tetragonal Co₅MnHf₂B₂ [P4/mbm, tetragonal] | r2SCAN | Hf 5d contribution to N(EF) in states per eV per Hf atom: 0.28 | Mn 3d contribution to N(EF) in states per eV per Mn atom: 0.11 | Co 3d contribution to N(EF) in states per eV per Co atom: 0.28 | B 2p contribution to N(EF) in states per eV per B atom: 0.092
orthorhombic Ag₃BSe₄ [Pmn2₁, orthorhombic] | r2SCAN | plasma frequency: 2.63 eV | r.m.s. Fermi speed: 2.85 ×10⁵ m/s | figure of merit ρ0λ: 21.1 ×10⁻¹⁶ Ω m² | smallest principal plasma frequency: 2.04 eV | ħω_p (max): 3.46 eV | ρ0λ along the best axis: 12.6 ×10⁻¹⁶ Ω m²
cubic GaAgScY [F-43m, cubic] | r2SCAN | reflectivity (450 nm): 43 % | reflectivity (550 nm): 44 % | reflectivity (633 nm): 49 % | reflectivity (650 nm): 50 %
triclinic Cr₂W₂V₅ [P-1, triclinic] | r2SCAN | V 3d contribution to N(EF) in states per eV per V atom: 0.98 | W 5d contribution to N(EF) in states per eV per W atom: 0.38 | Cr 3d contribution to N(EF) in states per eV per Cr atom: 0.56
tetragonal InZn₂Rh₅B₂ [P4/mbm, tetragonal] | r2SCAN | absorption cross section per unit volume of a small sphere in water from 400 to 700 nm: 17 μm²/μm³ | absorption cross section per unit volume of a small sphere in water from 700 to 1350 nm: 6.6 μm²/μm³
trigonal AuMgLaP₂ [P3m1, trigonal], at 300 K | r2SCAN | phonon frequency below which 50% of the heat is carried for a grain size of 100 nm: 93 cm⁻¹ | phonon frequency below which 90% of the heat is carried for a grain size of 100 nm: 186 cm⁻¹
tetragonal AuPd₂ [I4/mmm, tetragonal] | PBEsol | in-plane ρλ product: 6.907 10⁻¹⁶ Ω m² | ρ × λ parallel to the c axis: 7.713 10⁻¹⁶ Ω m²
rhombohedral Pu₂TeF₄ [R-3m, rhombohedral] | r²SCAN+U | zz component of the Te electric-field-gradient tensor in its principal axis system: 6.27 ×10²¹ V/m² | asymmetry parameter of the electric field gradient at Te: 0.00
GaAl5P5N [P3m1] | r2SCAN | density: 2.758 g/cm^3 | average nearest-neighbor distance: 2.256 angstrom | length of lattice vector a: 3.747 angstrom | unit cell dimension c: 18.50 angstrom | average N-site bond length (4 nearest neighbors): 2.153 angstrom
trigonal Nb₃SeCl₇ [P3m1, trigonal] | r²SCAN+rVV10 shifted to the HSE06 gap | calculated energy difference ΔE (absorption onset minus band gap): 0.00 eV | direct absorption edge (α = 10 μm⁻¹): 1.83 eV | direct optical absorption coefficient α at λ = 589 nm: 7.0 per μm | η_max of an ideal 0.5 μm thick solar cell (direct transitions only): 27.0 %
CaAgAu4 [F-43m] | r2SCAN | shear modulus μ: 30.1 GPa | modulus of elasticity: 82.5 GPa | negative ratio of transverse to axial strain: 0.37 | density: 13.1 g/cm^3 | bulk modulus (K): 109 GPa | elastic anisotropy (universal index): 0.42
amorphous titanium lead oxide (Pb/(Ti+Pb) = 0.21) | r²SCAN+rVV10 (remark: a learned potential made the glass) | density: 5.117 g/cm^3 | modulus of elasticity: 92.760 GPa | average coordination number of the cations: 5.761 | average bond distance: 2.099 angstrom | energy of formation: -3.016 eV atom⁻¹
monolayer PtTeSe stacked on monolayer Sb₂Te₃ | r²SCAN+rVV10 | binding energy per unit area: 16.32 meV Å⁻² | interface spacing: 3.372 angstrom | interface dipole potential step: 0.222 eV
tetragonal PtCo₄Ti₅ [P4/mmm, tetragonal] | EAM (force field) (remark: doubtful: it relaxed to a cell whose proportions differ from the given one's by over 8%) | mean atomic volume: 14.6 A^3/atom
tetragonal BaO₂(001) on orthorhombic RuP₂(101) | r²SCAN+rVV10 with HSE06 band edges | valence-band edge of BaO₂ above that of RuP₂: -0.602 eV | conduction-band edge of BaO₂ above that of RuP₂: 2.21 eV
rhombohedral GaAuS₂ [R-3m, rhombohedral], at 600 K | r2SCAN | phonon frequency below which 50% of the heat is carried: 43 cm⁻¹ | phonon frequency below which 90% of the heat is carried: 158 cm⁻¹
AlB2-type ScB₂ | BEEF-vdW | B0: 194 GPa; vs measured: bulk modulus 196 GPa (powder, high-pressure X-ray diffraction)
monolayer MoTe2 on Tl(0001) | r²SCAN+rVV10 | work of separation without relaxation: 0.499 J/m2 | interfacial separation d_int: 3.147 angstrom | WF of the contact: 3.590 eV | E_vac(with sheet) − E_vac(without sheet): 0.518 eV
monoclinic C₇H₄BrN [P2₁/c, monoclinic] | r²SCAN+rVV10 | zz component of the N electric-field-gradient tensor in its principal axis system: -8.06 ×10²¹ V/m² | asymmetry parameter of the electric field gradient at N: 0.14 | absolute value of the nuclear quadrupole coupling constant of nitrogen: 3.99 MHz | highest-frequency N NQR line: 3.13 MHz | zz component of the Br electric-field-gradient tensor in its principal axis system: 75.7 ×10²¹ V/m² | asymmetry parameter of the electric field gradient at Br: 0.08
La2WO6 [Pmn21], (010) surface, ending in O over 2 O, from the bulk band edges | HSE06 | surface electron affinity χ: 2.90 eV
rhombohedral Al₃CuLi₄O₈ [R-3m, rhombohedral] | r2SCAN | average electron effective mass: 2.90 m_0
monoclinic Sb₂AsS₂ [C2/m, monoclinic], oxygen-for-sulfur substitution, site 4i at 0.4 0 0.07, in the growth that favours it most | r²SCAN+rVV10 with HSE06 band edges (remark: further charges may be stable) | formation energy in the 0 charge state with the Fermi level at the valence band maximum: 0.48 eV
triclinic Pu₃Rb₂AsO₁₂ [P-1, triclinic] | r²SCAN+U | As 4s electron count per atom (filled states): 0.7 | occupied As 4s band center relative to the valence band maximum: -9.22 eV | As 4p electron count per atom (filled states): 1.1 | occupied As 4p band center relative to the valence band maximum: -5.66 eV | O 2p electron count per atom (filled states): 4.6 | occupied O 2p band center relative to the valence band maximum: -3.01 eV
amorphous silicon phosphorus oxide (P/(Si+P) = 0.11) | r²SCAN+rVV10 (remark: a learned potential made the glass) | density: 2.31 g/cm^3